Simulation summary

Crystal  Space group  System  Functional  Remark  Result  experimental value
BiPtInO6  P42nm  -  r²SCAN  -  formation energy -1.08 eV/atom  -
Zr5NbZn4  P4/mmm  -  r²SCAN  -  calculated band gap 0.00 eV  -
Ca2CrTaO6  I4/m  -  HSE  -  calculated least direct gap 4.39 eV; calculated band gap with spin-orbit coupling 4.04 eV  -
La5AgS8  I-4  -  r²SCAN  -  powder d 5.52 pm/V; largest d with pump and harmonic polarised alike 7.54 pm/V; Miller ratio 0.021 pm/V  -
P2Se  P21/m  temperature: 300 K  r²SCAN+rVV10  -  median speed (heat carriers along the worst direction) 1.3 km/s; median lifetime (heat carriers along the worst direction) 59 ps  -
Zr5O2N5  C2/m  -  r²SCAN  -  elastic constant (C44) 65.5 GPa; elastic constant (C55) 134 GPa; elastic constant (C66) 167 GPa; elastic constant (C15) -24.1 GPa; elastic constant (C25) -7.6 GPa; elastic constant (C35) 0.7 GPa  -
Ba3Ga4O9(101) surface  P-1  -  r²SCAN  -  surface energy 0.79 J/m2  -
beta-PbO2  P42/mnm  (100) surface, 5.0 Å film  PET-OMat-S (machine-learned potential)  -  surface energy 0.69 J/m2  -
Nb2Fe3Co(10-11) surface  P63/mmc  -  r²SCAN  -  surface energy 2.76 J/m2  -
Cs2HgSb4S8  P-1  -  r²SCAN+rVV10 shifted to the HSE06 gap  -  refractive index at long wavelengths 2.48; electronic permittivity 6.15; refractive index at 589 nm 2.71; birefringence at long wavelengths 0.164; birefringence at 589 nm 0.226; onset of direct absorption at 1 per μm 2.68 eV  -
Sr3NiRhO6  R-3c  -  HSE  -  sizes of the largest moments within atomic spheres (Ni) 1.69 μB; sizes of the largest moments within atomic spheres (Rh) 0.57 μB  -
K2NaLi3Ni2O4  C222  -  r²SCAN  -  volume 13.6 Å³/atom  -
AgInSn  P42/mmc  -  r²SCAN  -  formation energy 0.02 eV/atom  -
LiC3O3N3H3Cl  R3m  -  r²SCAN and r²SCAN+rVV10  signs depend on the cell's orientation  ions' part of the Pockels coefficient (r33) 0.63 pm/V; ions' part of the Pockels coefficient (r51) -0.19 pm/V; ions' part of the Pockels coefficient (r22) 0.99 pm/V; ions' part of the Pockels coefficient (r13) 0.28 pm/V  -
Hg2Cd3SeS4  I-4m2  electron carriers  r²SCAN + SOC  The undoped crystal's own electrons and holes change the coefficient by 10 μV/K or more up to 10¹⁸ per cm³ at 900 K, and the second set's often at heavier doping and lower temperature too. Those values hang on the gap, and on giving electrons and holes the same relaxation time. r2SCAN usually makes a gap too narrow  highest power factor over relaxation time (300 K) 1.1 ×10¹⁰ W/(m K² s); highest power factor over relaxation time (600 K) 3.0 ×10¹⁰ W/(m K² s); highest power factor over relaxation time (900 K) 5.4 ×10¹⁰ W/(m K² s)  -
In6S7  P21/m  under biaxial strain of -1.5% in the (010) plane  HSE  -  calculated smallest direct gap 0.673 eV  unstrained In6S7 (P21/m): band gap = 0.64 eV (single crystal, electrical conductivity and Hall coefficient against temperature)
Ga3AlP4  I-42m  -  r²SCAN  -  hole Frohlich coupling 0.262; hole polaron binding 13 meV; mean longitudinal polar phonon 51 meV  -
ZrSi2O6  C2/c  silicon vacancy  r²SCAN with HSE06 band edges  further charges may be stable  unpaired electrons (charge +3) 1; unpaired electrons (charge +2) 0.00; unpaired electrons (charge +1) 1; unpaired electrons (charge 0) 0.00; unpaired electrons (charge -2) 0.00; unpaired electrons (charge -4) 0.00  -
LaRhC2  Amm2  -  r²SCAN  -  unscreened plasma energy of free electrons 1.56 eV; least unscreened plasma energy over polarisations 1.35 eV; lowest plasmon 13.50 eV; sunlight absorbed by an opaque piece 58 %; daylight through a 10 nm film 27 %; width of hyperbolic range 0.00 eV  -
SrAgSi  P63/mmc  -  PET-OMat-S (machine-learned potential)  -  shear modulus (Hill average) 21.22 GPa; Young's modulus (Hill average) 55.34 GPa; elastic constant C11 86.81 GPa; elastic constant C12 51.50 GPa; elastic constant C13 25.70 GPa; elastic constant C33 60.91 GPa  -
Sr2MgSb2  Cmc21  electron carriers  r²SCAN + SOC  -  highest power factor over relaxation time (with a coefficient of at least 100 microvolt per K, 300 K) 3.6 ×10¹⁰ W/(m K² s); highest power factor over relaxation time (with a coefficient of at least 100 microvolt per K, 600 K) 9.7 ×10¹⁰ W/(m K² s); highest power factor over relaxation time (with a coefficient of at least 100 microvolt per K, 900 K) 20 ×10¹⁰ W/(m K² s)  -
C4H7N5O2  P21/c  -  r²SCAN+rVV10  -  energy above hull 224 meV/atom; cohesive energy 4.53 eV/atom; density 1.65 g/cm³  -
MgCdZn2O4  R3m  -  GGA-PBEsol  -  bulk modulus 124 GPa  -
AlV3O6  C2  -  r²SCAN+U shifted to the HSE06 gap  -  refractive index at 589 nm (at 39° from c) 1.78; refractive index at 589 nm (at 39° from a) 2.37; refractive index at 589 nm (along b) 2.40  -
olivine-type Ca2SiS4  -  substitutional fluorine impurity at the sulfur site, Wyckoff position 8d at (0.17, 0.54, 0.27)  r²SCAN with HSE06 band edges  -  zero phonon line (hole capture at charge -1) 2.68 eV; relaxation energy (hole capture at charge -1) 1.12 eV; mean phonon energy (hole capture at charge -1) 41 meV; lower bound on the Huang Rhys factor (hole capture at charge -1) 27.0; classical barrier to nonradiative capture (hole capture at charge -1) 0.54 eV; emission peak if radiative (hole capture at charge -1) 1.56 eV  -
hcp Al  P63/mmc  -  r²SCAN  doubtful: the k-mesh, or the interpolation on it, may be too coarse  volume 16.0 Å³/atom  Al (Fm-3m): volume = 16.60 Å³/atom (diffraction)
Ag3CuS2  R-3m  -  r²SCAN+rVV10  -  electron density of states mass 0.42 m_e; effective density of conduction states at 300 K 6.7e+18 per cm³; distance to the next conduction band 0.41 eV; hole mass 0.75 m_e; hole density of states mass 2.2 m_e; effective density of valence states at 300 K 8.2e+19 per cm³  -
LuCuO2(11-20) surface  R-3m  3.4 Å thick  GGA-PBEsol  -  surface energy 0.89 J/m2  -
melt-quenched amorphous LaHfO (atomic ratio La:Hf:O = 18.2:18.2:63.6)  -  native oxygen interstitial, mean across sites  r²SCAN  the same calculation in HSE06 failed its lab check; a learned potential made the glass  transition level above valence band (+1/0) 0.03 eV; transition level above valence band (0/-1) 1.20 eV; transition level above valence band (-1/-2) 0.61 eV; transition level above valence band (0/-2) 0.91 eV  -
Mn2CoNi  P4/mmm  -  r²SCAN  -  magnetisation 2.20 T; spin polarisation at Fermi level 80 %  -
Y2TiZnAs2O2  P-4m2  -  r²SCAN  -  nearest neighbours (Y–O) 2.25 Å; nearest neighbours (Ti–As) 2.55 Å; nearest neighbours (Zn–As) 2.55 Å  -
FeNb2O6  P21/c  -  r²SCAN+U  -  mean Bader charge (Fe) 1.54 e; mean Bader charge (Nb) 2.85 e; mean Bader charge (O) -1.21 e  -